Formula; Space group; System; Method; Remark; Result; observed
Mg5ZnIn; #123; -; DFT (r2SCAN); -; "reflectance at a wavelength of 450 nm 81 %; reflectance at a wavelength of 550 nm 79 %; reflectance at a wavelength of 633 nm 82 %; reflectance at a wavelength of 650 nm 82 %"; -
Ba3OTe2; #62; -; r²SCAN+rVV10; -; "maximum phonon wavenumber 359 cm-1; highest longitudinal-optic mode frequency at the Brillouin zone centre 359 cm-1; average phonon frequency 117 cm-1; θD (from mean phonon frequency) 224 K; width of the largest phonon bandgap 44 cm-1; zero-point energy (ZPE) 21.7 meV/atom"; -
RaPtSi; P213; -; DFT (r2SCAN); -; "surface energy for the energetically favored orientation and termination 0.69 J/m2; WF of the most easily formed facet in its most stable termination 2.04 eV"; -
Ca2Sc3Bi4; #14; -; r²SCAN+rVV10; -; "n(Sc 3d) per atom summed over filled states 1.8; Sc 3d-band center vs. EF (occupied states) -2.16 eV; n(Bi 6s) per atom summed over filled states 1.7; Bi 6s-band center vs. EF (occupied states) -11.41 eV; n(Bi 6p) per atom summed over filled states 4.3; Bi 6p-band center vs. EF (occupied states) -2.95 eV"; -
ordered Sn0.4Ge0.6Se; #71; (001) in-plane biaxial strain of +3%; DFT (r2SCAN); -; calculated bandgap 0.00 eV; Sn0.4Ge0.6Se (Pnma): band gap = 1.05 eV (nanostructure, diffuse reflectance)
Ta3Ru3AgAl; Pmm2; -; PET-MAD-S 1.6 (machine-learned potential); -; V/N 15.7 A^3/atom; -
HfTi2SnC; #123; -; DFT (r2SCAN); -; "principal EFG component Vzz at the Hf site -50.4 ×10²¹ V/m²; Hf quadrupolar asymmetry parameter ηQ 0.02; abs(CQ) for Hf 4110 MHz; highest ν_NQR(Hf) 881 MHz; principal EFG component Vzz at the Ti site -11.8 ×10²¹ V/m²; Ti quadrupolar asymmetry parameter ηQ 0.32"; -
MnAsO4; #9; -; r²SCAN+U; -; electron effective mass 2.00 m_e; -
ZnPdF6; #148; -; DFT (r2SCAN); -; "m*_DOS (electrons) 9.1 m_e; Nc at 300 K 6.9e+20 cm⁻³; energy difference between the first and second conduction bands 0.30 eV; mh* 3.6 m_e; valence band DOS mass 7.6 m_e; Nv at 300 K 5.3e+20 cm⁻³"; -
frolovite (Ca[B(OH)4]2); -; -; r²SCAN+rVV10 shifted to the HSE06 gap; -; "refractive index extrapolated to infinite wavelength 1.57; ion-clamped dielectric constant 2.48; index of refraction at 589 nm 1.58; long-wavelength birefringence 0.030; birefringence at a wavelength of 589 nm 0.031; Abbe number (νd) 93"; refractive index = 1.572 (frolovite, at 589 nm)
SnP2N4; #35; -; DFT (r2SCAN); -; "hull distance 0.0 meV/atom; crystal binding energy relative to isolated atoms 4.63 eV per atom; crystal density 4.11 g/cm^3; formation energy E_f calculated with spin–orbit coupling (SOC) -0.458 eV per atom"; -
PdPtZn; #65; -; DFT (r2SCAN); -; "G 56.6 GPa; tensile modulus 155 GPa; transverse contraction ratio 0.37; crystal density 14.1 g/cm^3; bulk modulus (K) 194 GPa; A^U 2.4"; -
Cs2CaGeCl6; Fm-3m; -; DFT (PBEsol); -; low-frequency dielectric constant 14.0; -
AgPdV2S4; #164; -; r²SCAN + spin-orbit coupling; -; μ_orb of V (spins ∥ a) -0.004 Bohr magnetons; -
C14 TaCo2; #194; calculated at 600 K; DFT (r2SCAN); -; "median phonon MFP for thermal transport 8.4 nm; median group velocity of heat-carrying phonons 2.0 km/s; median relaxation time τ of the heat carriers 5.0 ps"; -
CsScCdCl6; #149; -; DFT (r2SCAN); -; V/N 33.7 A^3/atom; -
MgZn4S3Te2; #44; -; vdW-DF-C09; -; calculated bandgap 1.03 eV; -
Na2InAlTe4; #82; -; hybrid DFT (HSE06); -; "calculated minimum direct band gap 2.54 eV; calculated fundamental gap including spin–orbit effects 2.34 eV; calculated lowest direct bandgap including spin-orbit interaction 2.34 eV"; -
Sr6ZrO8; #225; Zr_{i}; hybrid DFT (HSE06); further charges may be stable; "transition level ε(4+/3+) measured from the VBM 3.46 eV; transition level ε(4+/3+) measured down from the CBM 1.84 eV"; -
Y2Ni3CuGe4; P-4m2; -; DFT (r2SCAN); -; "imaginary part of the interband dielectric function at 0.5 eV 50; imaginary part of the interband dielectric function at 0.75 eV 36; imaginary part of the interband dielectric function at 1 eV 29; imaginary part of the interband dielectric function at 1.25 eV 18; imaginary part of the interband dielectric function at 1.5 eV 15; imaginary part of the interband dielectric function at 2 eV 9.7"; -
V2W2Mo3; C2/m; -; DFT (r2SCAN); -; "elastic stiffness constant C11 440 GPa; elastic stiffness constant C12 166 GPa; elastic stiffness constant C13 186 GPa; elastic stiffness constant C22 464 GPa; elastic stiffness constant C23 164 GPa; elastic stiffness constant C33 446 GPa"; -
BeCdSn2As4; I-4; C on As's site; hybrid DFT (HSE06); -; "transition level ε(0/1-) measured from the VBM 0.02 eV; transition level ε(0/1-) measured down from the CBM 0.81 eV"; -
AuPS4; P-1; -; r²SCAN+rVV10 shifted to the HSE06 gap; -; "refractive index extrapolated to infinite wavelength 2.44; ion-clamped dielectric constant 5.96; index of refraction at 589 nm 2.71; long-wavelength birefringence 0.694; birefringence at a wavelength of 589 nm 0.968; photon energy at which the direct absorption coefficient reaches 1 μm⁻¹ 2.37 eV"; -
TiZn5; Cmmm; -; DFT (r2SCAN); metallic, and in good metals electrons carry most of the heat; "B/G ratio 1.84; speed of sound (longitudinal) 5.00 km/s; vt 2.81 km/s; average sound velocity 3.13 km/s; Debye temperature 382 K; lower limit of lattice thermal conductivity 1.0 W/m·K"; -
AlGeO3; P-31m; Cl on O's site; hybrid DFT (HSE06); further charges may be stable; "transition level ε(1+/1-) measured from the VBM 3.60 eV; transition level ε(1+/1-) measured down from the CBM 1.44 eV"; -
lawsonite (CaAl2Si2O7(OH)2·H2O); #63; -; DFT (r2SCAN); -; ΔEf -2.56 eV per atom; formation enthalpy = -4846 kJ/mol for CaAl2Si2O7(OH)2(H2O) (lawsonite, 298 K)
LaIrGeSi; #63; -; DFT (r2SCAN); -; ρλ product along the least favorable axis 38.6 ×10⁻¹⁶ Ω m²; -
Fe2Al2Si3; #2; -; DFT (r2SCAN); -; V/N 14.5 A^3/atom; -
Os2TiSi; #225; -; hybrid DFT (HSE06); -; "calculated minimum direct band gap 1.20 eV; calculated fundamental gap including spin–orbit effects 0.54 eV"; -
In3AsSe6; #2; Se_{As}; hybrid DFT (HSE06); -; "transition level ε(1+/0) measured from the VBM 0.68 eV; transition level ε(1+/0) measured down from the CBM 0.73 eV; transition level ε(0/1-) measured from the VBM 0.90 eV; transition level ε(0/1-) measured down from the CBM 0.51 eV"; -
Cd2SnO4; Pbam; -; DFT (r2SCAN); -; incompressibility 156 GPa; -
Nb2Mn4Si5; #72; -; DFT (r2SCAN); -; incompressibility 155 GPa; -